vacancy-ordered double perovskite Rb$_2$ZrCl$_6$ [Fm$\bar{3}$m] | r2SCAN (remark: doubtful) | hole effective mass m$_h$* harmonically averaged over directions: 1.665 m_e
LuHf$_2$B$_6$ [R$\bar{3}$m] | PBEsol | density: 10.95 g/cm³ | mean nearest-neighbour distance: 2.049 Å | a: 5.462 Å | c-axis length: 10.51 Å | mean bond length at the Lu site for 12-fold coordination: 2.530 Å | mean bond length at the Hf site for 12-fold coordination: 2.525 Å
WSiC$_2$ [P3m1] | PBEsol | bulk modulus B: 235 GPa
MgZnSe2 [P3m1] | PBEsol | lowest optical-branch frequency at the BZ center (negative for an imaginary mode): 49.18 cm^-1 | mean high-frequency relative permittivity: 5.978 | mean κ$_{lat}$ (T = 300 K): 10.70 W/m-K | phonon thermal conductivity perpendicular to the c-axis at 300 K: 11.13 W/m-K | c-axis component of the lattice thermal conductivity tensor at 300 K: 9.823 W/m-K | isotopically pure lattice thermal conductivity κ$_{pure}$ at 300 K, averaged over x, y and z: 11.27 W/m-K
Fe$_9$NbO$_{16}$ [P3m1] | r2SCAN+U | E$_{form}$: -1.83 eV atom⁻¹
AlN, (0001)-plane biaxial strain: +2%, cell clamped out of plane | GLLB-SC | effective mass of electrons: 0.31 m_e
monoclinic Li$_2$CO$_3$ | PBEsol, harmonic | lowest zone-centre optic phonon wavenumber calculated with PBEsol (negative when imaginary): 84 cm^-1 | PBEsol wavenumber of the highest mode at q = 0 with no LO-TO correction: 1484 cm^-1 | lowest cell-doubling zone-boundary phonon frequency from PBEsol (imaginary frequencies given as negative): 65 cm^-1 | largest imaginary phonon frequency from PBEsol (shown as negative, 0 if none): 0 cm^-1 | maximum lattice vibrational frequency at the PBEsol level: 1609 cm^-1 | ⟨ω$_{ph}$⟩ from PBEsol: 554 cm^-1; vs measured: highest zone-centre phonon = 1468 cm⁻¹ (powder, ATR infrared spectroscopy)
chalcopyrite MgSnP$_2$ | r2SCAN+rVV10 with independent particles and r2SCAN+rVV10's gap, where absorption reaches 1 per μm | E(α = 1 μm⁻¹): 1.89 eV
Ga5BAs6 [Pmm2], neutral B-on-As antisite (site 1 of 4), 24-atom cell, from the pure elements | PET-MAD-S 1.6 (machine-learned potential) | formation energy E$_f$: 2.54 eV
HfNbSi [P3m1] | r2SCAN | ρ(300 K): 28.4 μΩ cm
LaMn$_3$Rh$_4$O$_{12}$ [Im$\bar{3}$] | r2SCAN+U | density: 7.05 g/cm³ | energy relative to the most stable decomposition products: -24 meV per atom
ordered Sc$_{0.5}$Al$_{0.5}$N [P3m1], +1.6% biaxial strain parallel to (0001) | PBEsol | lowest optical-branch frequency at the BZ center (negative for an imaginary mode): 226.3 cm^-1
KReO$_4$ [I4$_1$/amd] | r2SCAN | mean atomic volume: 19.3 Å³ per atom; vs measured: KReO4 (I41): volume = 16.84 Å³/atom (diffraction)
massicot (PbO) | HSE06 | calculated lowest direct bandgap: 3.26 eV; vs measured: PbO (P4/nmm): smallest direct gap = 2.84 eV (300 K, optical absorption)
RaPd2P2 [P4/mmm] | r2SCAN | ρ(300 K): 19.9 μΩ cm
VCrNiAl$_7$ [I4/mmm] | r2SCAN | magnetic moment: 0.00 μB/atom